| Formula | Symmetry | Method | Bulk modulus B [GPa] | measured |
|---|---|---|---|---|
| Zr2Ni2P3 | C2/m | r2SCAN | 161 | - |
| Mn3O4F2 | P21/c | r2SCAN+U | 152 | - |
| CrRh2Ir5 | I4/mmm | r2SCAN | 318 | - |
| CoNiSi | Pnma | r2SCAN | 210 | - |
| Cu4LiAl | C2/m | r2SCAN | 115 | - |
| La2Ag4Ga3Al | P-4m2 | r2SCAN | 83 | - |
| HgZn4S4Se | R3m | PBEsol | 70 | - |
| La8ZnBi5 | I-4 | r2SCAN+rVV10 | 46 | - |
| La2HfO5 | Cmc2_1 | r2SCAN | 104 | - |
| Mo3C2 | R-3c | r2SCAN | 312 | - |
| Ag3O | P-31m | r2SCAN | 113 | - |
| In2S3 | R-3c | r2SCAN+rVV10 | 86 | In2S3 (I41/amd): bulk modulus = 63 GPa (powder, high-pressure X-ray diffraction) |